r2SCAN gives FeAl2S4 (space group I-4) a 3d orbital population per Fe atom (occupied states) of 6.3, a DOS-weighted average of E − E_VBM over occupied Fe 3d states of -3.13 eV, a 3p orbital population per Al atom (occupied states) of 1.6, a 3p orbital population per S atom (occupied states) of 4.8 and a DOS-weighted average of E − E_VBM over occupied S 3p states of -3.61 eV. r2SCAN gives Br substituting for O in NiRh2O4 (nickel rhodite) (space group I4_1/amd, tetragonal) (1/16 substitution) a mean density of states in a window of roughly ±0.4 eV centred on EF of 0.093 states/eV per atom, a spin polarization near the Fermi level of -75.81 %, a total magnetization of the cell of 7 Bohr magnetons and a maximum spin magnetic moment on a single atom of 1.579 Bohr magnetons. PET-MAD-S 1.6 (machine-learned potential) predicts that TlCdKCl6 (space group P312, trigonal) has a V/N of 30.5 Å^3/atom. r2SCAN with HSE06 band edges gives an As vacancy in skutterudite iridium triarsenide (remark: further charges may be stable) a (-2/-1) thermodynamic transition level above the valence band edge of 0.18 eV and a (-2/-1) thermodynamic transition level below the conduction band edge of 0.57 eV. r2SCAN+U predicts that Ti2FeNiO6 (space group P-1, triclinic) has a max. atomic moment of 3.41 Bohr magnetons, a saturation magnetisation μ_0M_s of 0.00 T and a FM stabilisation energy against the most favourable competing order of -2 meV per magnetic atom. r2SCAN+rVV10 predicts that ordered Rb1.5Na0.5CuP (space group Pm, monoclinic) has an electron effective mass me* along the b direction of 0.23 m_e, a me* (3° from [10−1]) of 0.71 m_e and a [101]-direction electron mass of 1.1 m_e. HSE06 with spin–orbit coupling gives Bi3AsS6 (space group P2_1/m, monoclinic) an undoped Seebeck coefficient at 600 K of -531 uV/K and an undoped Seebeck coefficient at 900 K of -364 uV/K. r2SCAN gives Fe2Lu3Si3 (space group Cmcm, orthorhombic) a max. atomic moment of 2.04 Bohr magnetons, a saturation magnetisation μ_0M_s of 0.00 T, an absolute value of the spin polarization at EF of 0.00 % and a FM stabilisation energy against the most favourable competing order of -93 meV per magnetic atom. r2SCAN predicts that BiMgBaF (space group P4/nmm, tetragonal) ((001) biaxial strain, ε = -1%) has a lowest ω_opt(Γ) (< 0 if imaginary) of 59.05 cm⁻¹, an average ε∞ of 7.106 and a static refractive index n(0) averaged over directions of 2.666. r2SCAN gives Zn11IrZr (space group C2/m, monoclinic) a reflectance trough wavelength of 470 nm and a reflectivity at the dip wavelength of 50 %. r2SCAN+rVV10 predicts that Ac2YTl3S6 (space group C2/m, monoclinic) has an energy above hull (E_hull) of 44 meV/atom, a cohesive energy of 4.84 eV/atom, a crystal density of 6.41 g/cm³ and a formation energy per atom including spin-orbit coupling of -1.674 eV/atom. r2SCAN predicts that HgAgSF (space group Pmma, orthorhombic) has a V/N of 20.2 Å^3/atom. r2SCAN predicts that Ni5GeSb (space group P4/mmm, tetragonal) has a DOS at EF with SOC of 0.48 per eV per atom. r2SCAN+rVV10 predicts that Zn2BaK2S4 (space group C2/m, monoclinic) has an effective mass of electrons of 0.35 m_e. Meep, on r2SCAN with the gap of HSE06 gives SrZnOSe (space group Cmcm) a polarization extinction ratio (PER) of the wire grid at 193 nm of 35.0 dB and a WGP transmittance at 193 nm of 25 %. r2SCAN+rVV10 predicts that Sn3Pb2BaTe6 (space group C2/m, monoclinic) has an energy above hull (E_hull) of 37 meV/atom, a cohesive energy of 3.44 eV/atom, a crystal density of 6.70 g/cm³ and a formation energy per atom including spin-orbit coupling of -0.584 eV/atom. r2SCAN gives Hf3TaC4 (space group Cmmm) a shear modulus of 216 GPa, a Young's modulus E of 511 GPa, a Poisson's ratio of 0.18, a crystal density of 13.1 g/cm³, a bulk modulus B of 270 GPa and a universal anisotropic index of 0.02. r2SCAN gives Ca2Cu2Au (space group C2/m) a Re(ε) at 633 nm of -6.9 and an imaginary permittivity ε″ at 633 nm of 12. HSE06 gives ZrNaCs2I6 (space group C2/m, monoclinic) a calculated direct band gap of 1.25 eV and a calculated band gap with SOC of 1.24 eV. r2SCAN predicts that RhNi2Fe (space group P4/mmm, tetragonal) has a V/N of 11.9 Å^3/atom. r2SCAN predicts that Ru2Ca3O9 (space group P-1, triclinic) has a crystal density of 4.19 g/cm³, a formation energy with respect to competing phases of 55 meV/atom and a cohesive energy of 5.16 eV/atom. r2SCAN predicts that ordered Li2ZnGe0.5Si0.5 (space group P-6m2, hexagonal) has a formation energy per atom of -0.35 eV/atom. r2SCAN+U gives Ni3Fe4P6O24 (space group P-1, triclinic) a Bader volume averaged over Ni sites of 9.8 Å^3, a Bader volume averaged over Fe sites of 7.7 Å^3, a Bader volume averaged over P sites of 2.7 Å^3 and a Bader volume averaged over O sites of 13.5 Å^3. r2SCAN+rVV10 gives In2Se3 (diindium triselenide) (space group I4_1md, tetragonal) a V/N of 33.2 Å^3/atom. When In2Se3 (R-3m) is measured, the volume is 27.85 Å³/atom (diffraction). PBEsol gives InCdSc2 (space group Fm-3m, cubic) a lowest ω_opt(Γ) (< 0 if imaginary) of 115.5 cm⁻¹. r2SCAN+U predicts that sillenite CoBi12O20 has a principal EFG component Vzz at the Bi site of -62.5 ×10²¹ V/m², an asymmetry parameter of the electric field gradient at Bi of 0.19, a Bi quadrupolar coupling constant CQ (absolute value) of 638 MHz, a highest ν_NQR(Bi) of 106 MHz and a principal EFG component Vzz at the Co site of 0.00 ×10²¹ V/m². r2SCAN with spin–orbit coupling predicts that ZnFe5Ti6 (space group Immm, orthorhombic) has a magnetocrystalline anisotropy constant of 0.016 MJ/m³, a magnetic anisotropy energy (MAE) of 0.0033 meV per magnetic atom and a magnetization due to electron spin of 0.10 T. r2SCAN predicts that InNiTb (space group P-62m, hexagonal) has a bulk elastic modulus of 93 GPa. r2SCAN+rVV10 predicts that In2CuSe4 (space group I-4, tetragonal) has an imaginary dielectric function ε2 (interband only) at 3 eV of 5.2 and an imaginary dielectric function ε2 (interband only) at 5 eV of 8.9. r2SCAN+U gives mullite-type Mn2PrO5 a ΔE to next VB (same spin) of 0.00 eV. r2SCAN+U predicts that V2LiO4 (space group R-3m, rhombohedral) has a mean atoms-in-molecules (AIM) charge on Li of 0.90 e, a mean atoms-in-molecules (AIM) charge on V of 2.07 e and a mean atoms-in-molecules (AIM) charge on O of -1.26 e. r2SCAN+rVV10 with HSE06 band edges predicts that an IrP3(100) (Im-3)/LaOCl(001) (P4/nmm) heterostructure has a valence band lineup (IrP3 measured from LaOCl) of 2.89 eV and a conduction band lineup (IrP3 measured from LaOCl) of -2.01 eV.